| Crystal | Space group | System | Theory | Remark | Result | experimental value |
|---|---|---|---|---|---|---|
| intermetallic SrAu2 | Imma | - | r²SCAN | - | formation enthalpy -0.79 eV/atom | - |
| intermetallic Li2AuSn | F-43m | at 8 GPa | PET-OMAD-S (machine-learned potential) | - | Voigt–Reuss–Hill shear modulus 28.81 GPa; Hill-averaged Young's modulus 78.90 GPa; elastic modulus C11 111.7 GPa; elastic modulus C12 95.07 GPa; elastic modulus C44 61.61 GPa; ν (Hill average) 0.369 | - |
| ordered Si0.5Ge0.5 | P3m1 | -1% biaxial strain in the (10-10) plane | Tersoff (force field) | - | volume 21.0 A^3/atom | - |
| sodium yttrium sulfide NaYS2 | R-3m | - | PBEsol | without LO-TO splitting | ω_max(Γ) 272 cm⁻¹ | highest zone-centre phonon = 279 cm⁻¹ (powder, Raman) |
| Bi2O2Se | I4/mmm | - | r²SCAN+rVV10 | - | volume 18.3 A^3/atom | volume = 18.49 Å³/atom (diffraction) |
| WS2 containing 10^20.7 Nb atoms/cm³, grown at 650 °C and anion richness 0.75 (0 = anion-poor, 1 = anion-rich) | - | - | VASP (PBEsol) | - | log₁₀(p/cm⁻³) 20.70; acceptor binding energy 0.110 eV; supersaturation of the dopant 0.0610 eV | - |
| Al4ISe2S | Cm | - | PET-MAD-S 1.6 (machine-learned potential) | - | formation enthalpy -0.39 eV/atom | - |
| Hf3S4Te4W | P3m1 | on the lattice of WMo3S4Te4 | rVV10 | - | calculated band gap 0.00 eV | - |
| Ga4S4Si | Pa-3 | - | r²SCAN+rVV10 | without LO-TO splitting | ω_max(Γ) 391 cm⁻¹ | - |
| thorium uranium oxide Th3UO8 | Cmmm | - | r²SCAN | - | volume 14.4 A^3/atom | - |
| niobium iron cobalt boride Nb2FeCoB2 | Pmc2_1 | no spin | r²SCAN | - | D_calc 8.19 g cm⁻³; cohesive energy (E_coh) 6.20 eV/atom; D(E_F) 0.79 per eV per atom | - |
| Si8CGe7 | C2 | +1.5% biaxial strain in the (001) plane | LDA | doubtful: the gap is so narrow that the bands may be inverted | directional harmonic mean hole mass ⟨1/m_h*⟩⁻¹ 0.189 mₑ | - |